Simulation summary

tetragonal GeTeTlZr (P4/nmm, tetragonal) by r2SCAN meta-GGA => mean atomic volume 24.5 Å³ per atom
tetragonal OsO₂ (osmium dioxide) (P4₂/mnm, tetragonal) by GGA-PBEsol => mean atomic volume 10.6 Å³ per atom [experiment: volume = 10.75 Å³/atom (diffraction)]
tetragonal BiLiSb₂ (P4/mmm, tetragonal) by r²SCAN+rVV10 => mean atomic volume 26.4 Å³ per atom
rock-salt ZrN (Fm-3m), +1% uniaxial strain along [110] by vdW-DF2 => mean atomic volume 13.0 Å³ per atom [experiment: unstrained ZrN (Fm-3m): volume = 11.99 Å³/atom (diffraction)]
orthorhombic B₅FeMn₂W₂ (Cmcm, orthorhombic) by r2SCAN meta-GGA => mean atomic volume 9.3 Å³ per atom
TlLa2IO8 (C2/m) by r2SCAN meta-GGA => mean atomic volume 15.2 Å³ per atom
HgGaO2 (P63/mmc) by PET-MAD-S 1.6 (machine-learned potential) => mean atomic volume 13.0 Å³ per atom
trigonal AlCNSi (P3m1, trigonal) by HSEsol => mean atomic volume 10.2 Å³ per atom